Task: estimate the PBEsol+DMFT result for a (001)-oriented surface of RuNiSi [Pnma, no. 62] (film 10.4 angstroms in thickness).
Answer: linear specific heat coefficient γ 8.874 mJ/(mol K²)

Q: What does PBEsol+DMFT give for NbPt₇ [Fm-3m, no. 225]?
A: The linear specific heat coefficient γ is 22.024 mJ/(mol K²).

Q: What does PBEsol+DMFT give for molybdenum monophosphide (MoP) [P6₃/mmc, no. 194]?
A: The linear specific heat coefficient γ is 2.288 mJ/(mol K²).
In experiments on MoP (P-6m2), the Sommerfeld coefficient is 2.38 mJ/(mol K²) (from the heat capacity, on a single crystal).

Task: estimate the PBEsol+DMFT result for LuCu7O12 [Im-3].
Answer: linear specific heat coefficient γ 26.74 mJ/(mol K²)

Task: estimate the PBEsol+DMFT result for TiAg [Pmma, no. 51] ((010) in-plane biaxial strain of +2.4%).
Answer: linear specific heat coefficient γ 11.528 mJ/(mol K²)

Task: estimate the PBEsol+DMFT result for V₂WMo [Fm-3m, no. 225].
Answer: linear specific heat coefficient γ 7.092 mJ/(mol K²)

Task: estimate the PBEsol+DMFT result for TiRu₂Ni [I-4m2, no. 119].
Answer: linear specific heat coefficient γ 12.860 mJ/(mol K²)

Task: estimate the PBEsol+DMFT result for Rh3Cu2Ag2 [Cmcm].
Answer: linear specific heat coefficient γ 21.868 mJ/(mol K²)

Q: What does PBEsol+DMFT give for a (11-20)-oriented surface of VPdS₂ [P-6m2, no. 187] (film 4.6 angstroms in thickness)?
A: The linear specific heat coefficient γ is 12.276 mJ/(mol K²).

Q: What does PBEsol+DMFT give for a (110)-oriented surface of Ni₂AuCu [P4mm, no. 99] (film 3.8 angstroms in thickness)?
A: The linear specific heat coefficient γ is 44.36 mJ/(mol K²).

Task: estimate the PBEsol+DMFT result for WMnFeZn [F-43m, no. 216].
Answer: linear specific heat coefficient γ 25.220 mJ/(mol K²)

Q: What does PBEsol+DMFT give for CoNiCuAl2 [P3m1] (at 3 GPa)?
A: The linear specific heat coefficient γ is 9.080 mJ/(mol K²).

Q: What does PBEsol+DMFT give for Ti₅NbC₂As₂ [Amm2, no. 38]?
A: The linear specific heat coefficient γ is 11.26 mJ/(mol K²).

Task: estimate the PBEsol+DMFT result for HfTiSi [P-62m, no. 189].
Answer: linear specific heat coefficient γ 3.579 mJ/(mol K²)

Task: estimate the PBEsol+DMFT result for VRu2MoN4 [P3m1].
Answer: linear specific heat coefficient γ 12.840 mJ/(mol K²)

Q: What does PBEsol+DMFT give for HfTiNi₂Si₂ [Amm2, no. 38]?
A: The linear specific heat coefficient γ is 8.898 mJ/(mol K²).

Task: estimate the PBEsol+DMFT result for the (10-11) surface of IrCo [R-3m] (9.1 Å film).
Answer: linear specific heat coefficient γ 22.14 mJ/(mol K²)

Q: What does PBEsol+DMFT give for Hf₂ZrNi [P4/mmm, no. 123]?
A: The linear specific heat coefficient γ is 8.696 mJ/(mol K²).

Task: estimate the PBEsol+DMFT result for nickel (Ni) (+1.5% strain along the [111] axis, no transverse cell relaxation).
Answer: linear specific heat coefficient γ 24.12 mJ/(mol K²)
Measurements on unstrained Ni (Fm-3m) find a Sommerfeld coefficient of 7 mJ/(mol K²) (low-temperature calorimetry).

Q: What does PBEsol+DMFT give for Y₂RuNiZn [Imm2, no. 44]?
A: The linear specific heat coefficient γ is 9.165 mJ/(mol K²).

Q: What does PBEsol+DMFT give for Hf2NbRh6Zn3 [Immm] (-2.25% uniaxial strain along [010])?
A: The linear specific heat coefficient γ is 11.41 mJ/(mol K²).

Q: What does PBEsol+DMFT give for Ti₂CrSi₂ [P4/mbm, no. 127]?
A: The linear specific heat coefficient γ is 6.660 mJ/(mol K²).

Task: estimate the PBEsol+DMFT result for Hf₂MnIr₂PtAl₂ [P-4m2, no. 115].
Answer: linear specific heat coefficient γ 7.304 mJ/(mol K²)

Q: What does PBEsol+DMFT give for LaNi₂S₄ [I4₁/a, no. 88]?
A: The linear specific heat coefficient γ is 48.853 mJ/(mol K²).